Computed values

r2SCAN+rVV10 predicts that BaSr2AsN in P4/mmm, #123 has a ratio of bulk to shear moduli (K/G) of 1.33, a compressional wave velocity of 4.58 km/s, a shear sound velocity of 2.80 km/s, a mean sound velocity vm of 3.10 km/s, a Debye temperature of 304 K and a minimum lattice thermal conductivity of 0.62 W/(m K).
DFT (r2SCAN) predicts that Zr2Sb in C2/m, #12 has a volume-normalized absorption cross section of a small nanosphere in water (400–700 nm) of 15 μm²/μm³ and a volume-normalized absorption cross section of a small nanosphere in water (700–1350 nm) of 6.1 μm²/μm³.
DFT (r2SCAN) predicts that Y2PtCu3Ga4 in P-4m2, #115 has a hyperbolic window width of 0.00 eV and a mean imaginary part of the interband dielectric function from 800 to 2500 nm of 35.
DFT (r2SCAN) predicts that TlIrP2S7 in C2, #5 has an E_hull of 46 meV atom⁻¹, a cohesive energy per atom of 3.72 eV atom⁻¹, a density ρ of 4.33 g/cm³ and a ΔHf (incl. SOC) of -0.371 eV atom⁻¹.
DFT (r2SCAN) predicts that Ca3Pt3Si in C2/m, #12 has an interband imaginary permittivity ε″ at 3 eV of 10 and an interband imaginary permittivity ε″ at 5 eV of 5.3.
r2SCAN+rVV10 predicts that Fr2As2P in Fmmm, #69 has an E_hull of 20 meV atom⁻¹, a density ρ of 5.27 g/cm³ and a ΔHf (incl. SOC) of -0.530 eV atom⁻¹.
r2SCAN+rVV10 gives NdTe2Se in Cmcm, #63 a hyperbolic window width of 2.03 eV and a mean imaginary part of the interband dielectric function from 800 to 2500 nm of 9.6.
DFT (PBEsol) gives the (001) surface plane of NdTiGe in P4/nmm, #129 a specific surface energy of 0.6 J/m2.
hybrid DFT (HSE06) predicts that Mn5FePt2Ni8 in P-1, #2 (remark: doubtful: it includes the strain energy of another functional's geometry) has a formation energy of -0.2 eV atom⁻¹.
a photovoltaic cell's simulation (drift-diffusion, with HSE06's gap and AMSET on r2SCAN's bands) predicts that RbLiHgS2 in I-4m2, #119 has a power conversion efficiency under 450 nm laser illumination of 49.5 %, a J–V curve fill factor at a laser wavelength of 450 nm of 87 %, a short-circuit responsivity under a 450 nm laser of 347 mA/W and a Voc (450 nm laser) of 1.64 V.
DFT-LDA gives substitutional O on the F site in yttrium selenide fluoride (YSeF) in P4/nmm, #129 (1 of 16 replaced) a calculated largest gap near EF of 1.011 eV and a calculated HOMO-LUMO energy gap ΔEHL of 0.000 eV.
DFT (r2SCAN) gives CoIrGe2 in P21, #4 ([001] axis strained uniaxially by +1.6%) a D(E) averaged from about 0.2 eV below to about 0.2 eV above EF of 0.335 states/eV per atom, an E_strain of 0.784 meV atom⁻¹ and a tension-positive uniaxial stress of 1.179 GPa.
rVV10 gives C9H8INO2S in P-1, #2 (pressure: 3 GPa) a volume per atom of 10 Å³ per atom. In the lab, C9H8INO2S (P-1) at ambient pressure shows a volume of 12.69 Å³/atom (298 K, diffraction).
DFT (r2SCAN) gives Na6(SO4)2ClF in Fm-3m, #225 (T/K = 300) a frequency at 50% cumulative lattice thermal conductivity of 75 1/cm and a frequency at 90% cumulative lattice thermal conductivity of 166 1/cm.
DFT (r2SCAN) predicts that CaYRh4 in F-43m, #216 has a magnetic moment of 0.0 μB/atom.
hybrid DFT (HSE06) predicts that AgCrIrO6 in P-31c, #163 has a calculated band gap of 0.1 eV.
r2SCAN+SOC gives electron transport in thorium triselenide (ThSe3) in P21/m, #11 a largest ratio of power factor to scattering time at 300 K of 20 ×10¹⁰ W/(m K² s), a largest ratio of power factor to scattering time at 600 K of 48 ×10¹⁰ W/(m K² s) and a largest ratio of power factor to scattering time at 900 K of 83 ×10¹⁰ W/(m K² s).
r2SCAN+rVV10 predicts that Cu2C4N2H3SCl in P-1, #2 (remark: without LO-TO splitting) has a maximum zone-center phonon frequency (no LO-TO splitting) of 3186 1/cm.
DFT (r2SCAN) gives the (010) surface of LiGaCl4 in P21/c (ending in Li over Cl, from the bulk band edges) a surface ionization potential of 8.3 eV.
DFT (r2SCAN) gives Sr2AcBiO6 in P21/c, #14 an average partial charge on strontium by Bader partitioning of 1.62 e, an average partial charge on bismuth by Bader partitioning of 2.57 e, an average partial charge on actinium by Bader partitioning of 2.24 e and an average partial charge on oxygen by Bader partitioning of -1.34 e.
HISS predicts that CV2 in P-3m1, #164 ([0001] axis strained uniaxially by +1.2%) has a calculated band gap of 0.0 eV. Measurements on unstrained VC0.5 (alloy, orthorhombic, Pbcn) find a band gap of 0 eV (a metal, no gap).
DFT (r2SCAN) gives the (100) surface plane of Zr2Al3 in Fdd2, #43 (t_film = 7.2 Å) a work function Φ of 3.9 eV.
DFT (r2SCAN) predicts that MgCoSn3 in C2/m, #12 has an average partial charge on magnesium by Bader partitioning of 1.52 e, an average partial charge on cobalt by Bader partitioning of -1.07 e and an average partial charge on tin by Bader partitioning of -0.15 e.
DFT (r2SCAN) gives Pd2SnTe in P21/c a plasma frequency ωp of 3.28 eV, an RMS Fermi velocity of 5.10 ×10⁵ m/s, a product of resistivity and mean free path of 25.8 ×10⁻¹⁶ Ω m², a lowest Drude plasma frequency of 2.60 eV, an ωp,max of 3.88 eV and a ρλ product along the best axis of 19.1 ×10⁻¹⁶ Ω m².
DFT (r2SCAN) gives Sb2O2(Se2O5)(SeO3)2 in Pc an E_hull of 0.0 meV atom⁻¹, a cohesive energy per atom of 3.72 eV atom⁻¹, a density ρ of 4.77 g/cm³ and a ΔHf (incl. SOC) of -0.967 eV atom⁻¹.
DFT (r2SCAN) predicts that melt-quenched amorphous Ti70Zr22Cu8 (at.%) (remark: a learned potential made the glass) has a phonon heat capacity Cv(500 K) in the harmonic approximation of 0.416 J/g·K and a phonon heat capacity Cv(600 K) in the harmonic approximation of 0.419 J/g·K.
DFT (r2SCAN) predicts that the (101) surface plane of YbOs2Si2 in I4/mmm, #139 (outermost layer Yb, subsurface Os and, on the other side, outermost layer Os, subsurface Si) has a mean specific surface energy of 2.47 J/m2 and an isotropic part of the mean tensile surface stress of 1.1 N/m.
MS2 gives TlGaTe2 in I4/mcm a formation energy of -0.3 eV atom⁻¹.
hybrid DFT (HSE06) gives Cu2HgTiS4 in I-42m (+2.25% uniaxial strain along [100]) a calculated band gap of 1.3 eV.
hybrid DFT (HSE06) predicts that monoclinic disilver carbonate has a clamped-ion dielectric permittivity ε(∞) of 3.81, a refractive index of 1.95, a birefringence of 0.164, an optical reflectivity at photon energies below Eg of 0.104 and an electronic contribution to the polarizability of 8.67 Å³ per formula unit.
DFT (r2SCAN) gives Sc2OSe2 in C2/m a formation energy of -2.6 eV atom⁻¹.
DFT (r2SCAN) gives Fr2(OH)Cl in P21/m, #11 a r2SCAN gap without SOC of 3.65 eV.